{"formula": "Ca2GeS4", "sg": "No. 11", "xc": "r2SCAN meta-GGA", "atomic volume [Å3/atom]": 23.0}
{"formula": "titanium arsenide (TiAs)", "sg": "No. 194", "case": "external pressure of 7.5 GPa", "xc": "PET-MAD-S 1.6 (machine-learned potential)", "atomic volume [Å3/atom]": 16.3}
{"formula": "francium americium chloride (Fr2AmCl8)", "sg": "No. 12", "xc": "r2SCAN+rVV10", "atomic volume [Å3/atom]": 34.8}
{"formula": "nickel silicide (NiSi)", "sg": "No. 59", "xc": "DFT (PBEsol)", "atomic volume [Å3/atom]": 11.3, "measured": "NiSi (Pnma): volume 12.09 Å³/atom (diffraction)"}
{"formula": "indium gallium nitride (InGa2N3)", "sg": "No. 36", "xc": "r2SCAN meta-GGA", "atomic volume [Å3/atom]": 12.7}
{"formula": "palladium cobalt nickel silicide (PdCoNiSi6)", "sg": "No. 44", "xc": "r2SCAN meta-GGA", "atomic volume [Å3/atom]": 13.6}
{"formula": "platinum rhodium selenide (PtRh2Se5)", "sg": "No. 14", "xc": "r2SCAN+rVV10", "atomic volume [Å3/atom]": 19.0}
{"formula": "Fe-Al compound Fe4Al3", "sg": "No. 139", "xc": "DFT (PBEsol)", "atomic volume [Å3/atom]": 12.2}
{"formula": "CoSbTe", "sg": "P213", "xc": "HSE06 hybrid DFT", "atomic volume [Å3/atom]": 20.1}
{"formula": "V3IBr7", "sg": "No. 8", "xc": "r2SCAN+U+rVV10", "atomic volume [Å3/atom]": 28.1}
{"formula": "Li2MgSi", "sg": "F-43m", "xc": "r2SCAN meta-GGA", "atomic volume [Å3/atom]": 15.9}
{"formula": "Na3Tm2ScO6", "sg": "C2/m", "xc": "r2SCAN meta-GGA", "atomic volume [Å3/atom]": 12.7}